compound & space group & case & theory & remark & calculated band gap [eV] & measured \\
\hline
monoclinic KCuMnCl₅ (potassium copper manganese chloride) & C2/c & - & r2SCAN+U+rVV10 & - & 0.06 & - \\
CuAl2O4 & Fd-3m & - & DFT (PBEsol) & - & 0.00 & - \\
antifluorite Li₂O & - & - & revPBE+D3 & - & 5.28 & optical gap 6.6 eV (optical absorption) \\
NaRh3B & P6/mmm & - & DFT-LDA & - & 0.00 & - \\
orthorhombic SrTaNO₂ & Pmc2₁ & +2% uniaxial deformation along [010], cell otherwise fixed & r2SCAN meta-GGA & - & 1.60 & unstrained SrTaNO2 (I4/mcm): band gap 2.1 eV \\
orthorhombic CaYCuSe₃ (calcium yttrium copper selenide) & Cmcm & - & HSE06 hybrid DFT & - & 1.83 & - \\
cubic ReTeS & F4̄3m & - & HSE06 hybrid DFT & - & 0.57 & - \\
monoclinic Ag₂AuRhS₄ (silver gold rhodium sulfide) & P2/m & - & HSE06 hybrid DFT & - & 0.98 & - \\
rhombohedral Na₂DyPuO₆ (sodium dysprosium plutonium oxide) & R3 & - & HSE06 hybrid DFT & 4f levels left out & 3.27 & - \\
TmBr2F & Immm & - & HSE06 hybrid DFT & 4f levels left out & 4.86 & - \\
tetragonal intermetallic Hf₂Co₂In & P4/mbm & - & HSEsol & - & 0.00 & - \\
monoclinic Sr₂CaZn₂P₄ (strontium calcium zinc phosphide) & C2/m & - & r2SCAN50 & doubtful & 2.66 & - \\
Pb2SrS3 & P-3m1 & - & WC & - & 1.12 & - \\
rhombohedral LaInSe₂ (lanthanum indium selenide) & R3m & - & HSE06 hybrid DFT & - & 1.72 & - \\
orthorhombic ZnCdBr₄ (zinc cadmium bromide) & P222₁ & - & DD-RSH-CAM & - & 5.60 & - \\
Cu3Au-type HfIr₃ & - & - & HSE06 hybrid DFT & - & 0.00 & - \\